DFT-LDA gives NiAu in P4/nmm (pressurized to 6 GPa) a mean density of states in a window of roughly ±0.2 eV centred on E_F of 1.127 states/eV per atom, a mean Fermi velocity ⟨v_F⟩ of 2.217 10⁵ m/s, a spin polarization near the Fermi level of -55.33 % and a maximum spin magnetic moment on a single atom of 0.414 μB.
DFT (PBEsol) gives SrRuO3 in I4/mcm (+1.2% biaxial strain in the (100) plane) a mean density of states in a window of roughly ±0.2 eV centred on E_F of 0.524 states/eV per atom, a spin polarization near the Fermi level of -20.50 %, a maximum spin magnetic moment on a single atom of 1.153 μB, an elastic strain energy of 2.865 meV per atom and an average of the two in-plane principal stresses (tension taken as positive) of 3.396 GPa. Measurements on unstrained SrRuO3 (Pnma) find an ordered moment of 1.4 μB (for Ru, neutron powder diffraction).
HSE06 hybrid DFT gives a (001)-oriented surface of V₂NiSi₂ in C2/m (15.2 Å thin film) a mean density of states in a window of roughly ±0.2 eV centred on E_F of 0.393 states/eV per atom.
r2SCAN meta-GGA gives Zn5Ag in P4/mmm a mean density of states in a window of roughly ±0.2 eV centred on E_F of 0.265 states/eV per atom, a direction-averaged ω_p of 9.297 eV, a free-carrier plasma energy in the ab plane of 9.454 eV, a free-carrier plasma energy in the c direction of 8.975 eV, an orientation-averaged ρλ product of 8.056 10⁻¹⁶ Ω m² and a ρ_0λ within the basal plane of 7.854 10⁻¹⁶ Ω m².
r2SCAN meta-GGA gives PuSb in Fm-3m a mean density of states in a window of roughly ±0.2 eV centred on E_F of 2.550 states/eV per atom, a mean Fermi velocity ⟨v_F⟩ of 1.012 10⁵ m/s, a spin polarization near the Fermi level of 97.52 % and a maximum spin magnetic moment on a single atom of 5.106 μB. Experiment gives PuSb (Fm-3m) an ordered moment of 0.63 μB (for Pu).
WC predicts that Ir3Ni in P4/mmm has a mean density of states in a window of roughly ±0.2 eV centred on E_F of 1.132 states/eV per atom and a mean Fermi velocity ⟨v_F⟩ of 4.059 10⁵ m/s.
AM05 predicts that RuB in P-6m2 (+2% biaxial strain in the (10-10) plane, other dimensions held) has a mean density of states in a window of roughly ±0.2 eV centred on E_F of 0.277 states/eV per atom, a mean Fermi velocity ⟨v_F⟩ of 6.529 10⁵ m/s, an elastic strain energy of 19.41 meV per atom and an average of the two in-plane principal stresses (tension taken as positive) of 15.40 GPa.
DFT-LDA predicts that CdCuOS in P4/nmm (+1.5% biaxial strain in the (100) plane) has a mean density of states in a window of roughly ±0.2 eV centred on E_F of 0.273 states/eV per atom.